Na2NiPdF6 (space group R3)
functional: r2SCAN+U
volume per atom: 13 A^3/atom

Ta5NbAs2P4 (space group Cm)
functional: PBEsol
volume per atom: 16 A^3/atom

Ca6N3H2I (space group P-3m1)
functional: r2SCAN+rVV10
volume per atom: 18 A^3/atom

potassium diiodoaurate (KAuI2) (space group I-42m)
functional: r2SCAN+rVV10
volume per atom: 38 A^3/atom

cubic sodium magnesium fluoride
functional: r2SCAN+rVV10
volume per atom: 12 A^3/atom
measured: NaMgF3 (Pnma): volume 11.23 Å³/atom (225 K, diffraction)

C11b niobium disilicide (space group I4/mmm)
functional: r2SCAN+rVV10
volume per atom: 15 A^3/atom
measured: NbSi2 (P6222): volume 14.60 Å³/atom (diffraction)

PdTl (space group Pm-3m)
functional: r2SCAN
volume per atom: 19 A^3/atom

Cu2TiO3 (space group C2/m)
functional: HSE06
volume per atom: 13 A^3/atom

cesium auride (CsAu) (space group Pm-3m), under an applied pressure of 4.5 GPa
functional: PBEsol
volume per atom: 30 A^3/atom
measured: CsAu (Pm-3m) at ambient pressure: volume 38.60 Å³/atom (293 K, diffraction)

α-tin (space group Fd-3m), +2% uniaxial strain parallel to [111]
functional: PET-OMat-S (machine-learned potential)
volume per atom: 37 A^3/atom
measured: unstrained Sn (Fd-3m): volume 34.19 Å³/atom (diffraction)

lonsdaleite silicon
functional: GFN1-xTB (tight binding)
volume per atom: 22 A^3/atom
measured: Si (Fd-3m): volume 20.02 Å³/atom (300 K, diffraction)

NbC (space group Cmcm)
functional: RPBE
volume per atom: 13 A^3/atom
measured: NbC (Fm-3m): volume 11.16 Å³/atom (diffraction)